First-principles data

At the DFT (r2SCAN) level, orthorhombic Ag9 Pd2 Sr3 (Immm) shows a C_abs/V of a small sphere in water (400–700 nm) of 33 μm²/μm³ and a C_abs/V of a small sphere in water (700–1350 nm) of 5.2 μm²/μm³. At the r2SCAN+rVV10 level, the (102) tetragonal ordered Hg0.5Zn0.5Te surface (I-42d) (outermost layer Te, subsurface Hg2Zn2Te2) shows an outward relaxation of surface Te atoms relative to the slab center of 0.23 Å. According to r2SCAN+U and HSE06, orthorhombic Hf1 Mn2 O8 W1 (Cmmm) has a wavenumber of the most intense infrared band of 361 1/cm, an IR intensity of the most intense mode of 4292 km/mol, a ΣI_IR of 15169 km/mol and a highest infrared-active longitudinal optical mode frequency of 796 1/cm. According to r2SCAN with HSE06 band edges, P vacancy in SrCaZnP2 (Cmc21) (site 4a at 0 0.42 0.8) (remark: further charges may be stable) has a (2+/+) thermodynamic transition level above the valence band edge of 0.15 eV and a (2+/+) thermodynamic transition level below the conduction band edge of 0.85 eV. At the DFT (r2SCAN) level, PdSi2P3 (Imm2) shows a VLT (10 nm film) of 33 %, a hyperbolic bandwidth of 0.43 eV and an average interband contribution to Im(ε) in the 800–2500 nm range of 6.2. According to PET-MAD-S 1.6+D3(BJ) (machine-learned potential), orthorhombic C3 Ca3 Se1 (Cmmm) (uniaxial strain ε = +1.5% along [010]) has a lowest optical phonon frequency at Γ (imaginary shown as negative) of 52.17 1/cm. At the DFT (r2SCAN) level, Ba2Ag15Ga2 (R-3m) shows a real dielectric function ε1(633 nm) of -14 and an imaginary relative permittivity (2nk) at 633 nm of 11. According to DFT (r2SCAN), LiTaSiO5 (P21/c) has an atomic volume of 11.9 Å³/atom. In the lab, LiTaSiO5 (P21/c) shows a volume of 11.91 Å³/atom (diffraction). According to DFT (r2SCAN), orthorhombic Pd1 Si3 V12 (Pmmm) has a bulk modulus −V(∂P/∂V) of 197 GPa. At the DFT (r2SCAN) level, rhombohedral C2 Ti2 Zr1 (R-3m) shows an average interband contribution to Im(ε) in the 800–2500 nm range of 26. At the DFT (r2SCAN) level, L12 NbRu3 (Pm-3m) shows a dNN(Nb–Ru) of 2.74 Å. According to r2SCAN+rVV10, the 119Sn Mössbauer parameters of monoclinic As1 Se1 Sn4 Te2 (P2/m) has an average isomer shift relative to CaSnO3 or SnO2 of 3.23 mm/s. According to SG4, tetragonal Al7 Ca2 Cd1 (P4mm) has a density of states within about 0.2 eV of the Fermi energy of 0.218 states/eV per atom. At the r2SCAN with hybrid band edges level, amorphous Ta0.9Al0.1O2.4 on 4H-SiC (remark: a learned potential made the glass; this method failed a lab check: barrier for electrons) shows an electron barrier height of 0.238 eV. According to r2SCAN+rVV10, P21/c La2SiO5(010) on Cmc21 BaZnF4(010) has an interface separation energy of 0.85 J/m², a minimum distance across the interface d_min of 1.93 Å and a potential step due to the interface dipole of -0.15 eV. According to DFT (r2SCAN), the (110) surface of NaGaSe2 (I4/mcm) has an E_vac − E_VBM of 4.29 eV.